Calculated properties

When monoclinic Sr2IrSiSe6 [P21, #4] is calculated with r²SCAN, the energy above competing phases is 56 meV/atom. When the (211) surface of Ta3Ga2 [P4/mbm] is calculated with r²SCAN, the surface energy is 2.42 J/m2. We ran r²SCAN on orthorhombic ErPdP [Pnma, #62] and found that its elastic constant (C44) is 74.7 GPa, its elastic constant (C55) is 63.9 GPa and its elastic constant (C66) is 83.7 GPa. When Ir at the Zr position in tetragonal zirconium dioxide is calculated with HSE, the transition level above valence band (+2/+1) is 1.64 eV, the transition level below conduction band (+2/+1) is 4.08 eV, the transition level above valence band (+1/0) is 1.94 eV and the transition level below conduction band (+1/0) is 3.78 eV. When trigonal CePrGeBr2 [P3m1, #156] is calculated with r2SCAN+rVV10, the electrons per atom (filled shells, Ce 5d) is 1.8, the band centre from the valence band top (filled shells, Ce 5d) is -2.64 eV, the electrons per atom (filled shells, Ce 4f) is 1.2, the band centre from the valence band top (filled shells, Ce 4f) is -0.11 eV, the electrons per atom (filled shells, Pr 5d) is 1.9 and the band centre from the valence band top (filled shells, Pr 5d) is -2.53 eV. We ran r²SCAN on orthorhombic UNi5Si3 [Pnma, #62] and found that its states at the Fermi level per eV per atom of its element (U 6d) is 0.60, its states at the Fermi level per eV per atom of its element (U 5f) is 1.55, its states at the Fermi level per eV per atom of its element (Ni 3d) is 0.54 and its states at the Fermi level per eV per atom of its element (Si 3p) is 0.29. When orthorhombic NiIr5 [Amm2, #38] is calculated with r²SCAN, the bulk modulus is 343 GPa. When tetragonal silver(I) iodide [P4/nmm, #129] is calculated with the study of doping limits (r2SCAN+rVV10, against HSE06's band edges), the p-type doping limit above the valence-band top is -0.09 eV and the n-type doping limit below the conduction-band bottom is 1.07 eV. We ran r2SCAN+rVV10 on amorphous Sn80Zr14Zn6 oxide (remark: a learned potential made the glass) and found that its mean Born charge (O) is -2.14 e, its mean Born charge (Sn) is 4.18 e, its mean Born charge (Zn) is 2.27 e and its mean Born charge (Zr) is 4.94 e. In the lab, unstrained MgO (Fm-3m) shows a volume of 9.34 Å³/atom (diffraction). We ran GGA-PBEsol on MgO [Fm-3m] (+0.75% uniaxial strain along [111]) and found that its volume is 9.4 Å³/atom. We ran r2SCAN+rVV10 on a nanosheet of tantalum diselenide (TaSe2) (bilayer, parallel stacking, Se above subsurface Se) and found that its density of states within about 0.2 eV of the Fermi level is 0.548 states/eV per atom. When rhombohedral AgMn3Cr8S16 [R3m, #160] is calculated with r²SCAN, the resistivity times mean free path along worst axis is 151 ×10⁻¹⁶ Ω m² and the spin polarisation of current is 100 %.